DFT results

When indium orthotantalate (InTaO4) (space group I41md, No. 109) is calculated with HSE06, the V/N is 12.3 A^3/atom. Experimentally, InTaO4 (P2/c) has a volume of 11.98 Å³/atom (diffraction).
When hexagonal Mn3Ge is calculated with MACE-MPA-0 (machine-learned potential), the V/N is 11.9 A^3/atom.
We ran PET-OMat-S (machine-learned potential) on Fe4Pt3Mn (space group C2/m) and found that its V/N is 13.0 A^3/atom.
When PtTaNbTe6 (space group Cm, No. 8) ((001) plane strained biaxially by -1.5%) is calculated with rVV10, the V/N is 27.7 A^3/atom.
We ran vdW-DF2 on AgSb2F12 (space group P-1) and found that its V/N is 15.0 A^3/atom. As measured, it has a volume of 14.65 Å³/atom (diffraction).
We ran r2SCAN+D3(BJ) on P2Se (space group C2/m, No. 12) and found that its V/N is 23.7 A^3/atom.
When RbYS2 (space group P-3m1, No. 164) is calculated with SOGGA, the V/N is 26.5 A^3/atom. Measurements on RbYS2 (R-3m) find a volume of 26.95 Å³/atom (302 K, diffraction).
When Co2PdTe4 (space group Fd-3m, No. 227) is calculated with r²SCAN, the V/N is 22.3 A^3/atom.
We ran vdW-DF3-opt2 on α-tellurium(IV) oxide and found that its V/N is 14.6 A^3/atom. Measurements on it find a volume of 14.66 Å³/atom (diffraction).
When ordered Mg4.5Zn0.5Ga (space group P4/mmm, No. 123) is calculated with r²SCAN, the V/N is 19.9 A^3/atom.
When YSc2N (space group R-3m, No. 166) is calculated with r²SCAN, the V/N is 19.8 A^3/atom.
We ran r2SCAN+rVV10 on BiSc4Se3 (space group Pmmm) and found that its V/N is 21.8 A^3/atom.